Calculated properties

Task: estimate the LDA result for AlAsInSb (P-4m2, #115) (remark: doubtful: the gap is so narrow that the bands may be crossed or inverted).
Answer: calculated direct gap Eg,dir 0.040 eV

Task: estimate the GGA-PBEsol result for Pb2FeH6 (Fm-3m).
Answer: calculated direct gap Eg,dir 0.656 eV

Task: estimate the GGA-PBEsol result for BaBiCuTe3 (Cmcm, #63) (in the unit cell of BaYCuTe3).
Answer: calculated direct gap Eg,dir 1.002 eV

Task: estimate the HSE06 result for Cd2Pb2S5Sn (I4mm, #107) (biaxially strained by -0.5% in the (110) plane).
Answer: calculated direct gap Eg,dir 0.972 eV, strain energy per atom 0.580 meV/atom and half-trace of the in-plane stress tensor (compression negative) -0.579 GPa

Task: estimate the DD-r2SCANH result for CdO6TeTi (P312, #149) (in the unit cell of MgTiTeO6).
Answer: calculated direct gap Eg,dir 5.158 eV

Q: What does LDA give for Ba2CdMgSe6Zn2 (C2/m, #12) (biaxially strained by -0.8% in the (010) plane)?
A: The calculated direct gap Eg,dir is 1.865 eV.

Task: estimate the r²SCAN result for PbSSnTe (R3m, #160).
Answer: calculated direct gap Eg,dir 0.345 eV

Q: What does rev-vdW-DF2 give for CuC2N3 (Cmcm) (+2.4% shear strain between [001] and [100])?
A: The calculated direct gap Eg,dir is 2.360 eV.

Q: What does DD-RSH-CAM give for Cs2H5Na3 (C2/m, #12)?
A: The calculated direct gap Eg,dir is 5.318 eV.

Q: What does AM05 give for CaO7S2 (P-1, #2)?
A: The calculated direct gap Eg,dir is 5.963 eV.

Q: What does rev-vdW-DF2 give for AlGaS3 (Cmc21, #36)?
A: The calculated direct gap Eg,dir is 2.533 eV.

Task: estimate the rMGGAC result for AsCsLi2 (R-3m, #166).
Answer: calculated direct gap Eg,dir 1.474 eV

Q: What does GW (G₀W₀@PBEsol) give for zinc-blende BeS (F-43m, #216) (biaxially strained by +1% in the (110) plane)?
A: The calculated direct gap Eg,dir is 6.908 eV.

Task: estimate the HSE06 result for O8S2SrZn (P-3, #147).
Answer: calculated direct gap Eg,dir 7.557 eV and harmonic mean of the directional hole effective masses 2.019 m₀

When unstrained GaInO4Zn (R-3m) is measured, the band gap is 3.5 eV (single crystal).
Q: What does HSE06 give for GaInO4Zn (R3m, #160) (biaxially strained by +3% in the (11-20) plane)?
A: The calculated direct gap Eg,dir is 2.641 eV.

Q: What does HSE06 give for Al2GeO6Zn (R3, #146)?
A: The calculated direct gap Eg,dir is 5.660 eV.

Task: estimate the DD-r2SCANH result for GaIrS (Pmn21, #31).
Answer: calculated direct gap Eg,dir 1.379 eV

Task: estimate the HSE06 result for BiNaO6Sc2 (R3, #146) (under an applied pressure of 4 GPa).
Answer: calculated direct gap Eg,dir 3.645 eV

Task: estimate the r²SCAN result for BiMgNa (R-3m, #166).
Answer: calculated direct gap Eg,dir 0.748 eV

Q: What does HSE06 give for AuK3S2 (R32, #155)?
A: The calculated direct gap Eg,dir is 2.616 eV and the harmonic mean of the directional hole effective masses is 2.238 m₀.

Task: estimate the PBE0 result for Al2B6N5P3 (P3m1, #156).
Answer: calculated direct gap Eg,dir 2.639 eV

Task: estimate the HSE06 result for BiCa4ClTe2 (I4/mmm, #139).
Answer: calculated direct gap Eg,dir 1.821 eV

Experimentally, unstrained Br2Sn (Pnma) has a band gap of 3.4 eV.
Task: estimate the LDA result for Br2Sn (C2/m, #12) (uniaxial [100] strain of +1.5%).
Answer: calculated direct gap Eg,dir 1.876 eV

Q: What does HISS+SOC give for C12H8AgN5O3 (C2, #5)?
A: The calculated direct gap Eg,dir is 3.800 eV.

Q: What does HSE06 give for a (001)-oriented surface of Ba5P4 (Cmce, #64) (8.3 Å thick film)?
A: The calculated direct gap Eg,dir is 1.408 eV.

Experiment gives unstrained AlN (wurtzite, P63mc) a band gap of 6.2 eV (298 K).
Q: What does r²SCAN give for 2H-AlN (+2.25% [11-20]/[1-100] shear strain)?
A: The calculated direct gap Eg,dir is 4.875 eV.

Task: estimate the HSE06+D3 result for Se2Te (C2, #5).
Answer: calculated direct gap Eg,dir 1.821 eV

In experiments on O3PbSn (Fd-3m) at ambient pressure, the band gap is 2.8 eV (powder, UV-vis diffuse reflectance).
Task: estimate the HSE06 result for O3PbSn (R-3, #148) (under an applied pressure of 10 GPa).
Answer: calculated direct gap Eg,dir 3.888 eV and harmonic mean of the directional hole effective masses 1.091 m₀

Task: estimate the HLE17 result for Al2As3In2P (P-4m2, #115) (biaxially strained by -1% in the (110) plane).
Answer: calculated direct gap Eg,dir 1.216 eV

Q: What does r²SCAN give for BeGaAlTe4 (I-4) (-0.8% biaxial strain in the (001) plane)?
A: The calculated direct gap Eg,dir is 2.023 eV.

Task: estimate the r²SCAN result for Ba4BrHN2 (R-3m, #166) (biaxially strained by -0.75% in the (0001) plane).
Answer: calculated direct gap Eg,dir 1.410 eV

Q: What does GGA-PBEsol give for LuNO2Ti (I212121, #24)?
A: The calculated direct gap Eg,dir is 1.631 eV.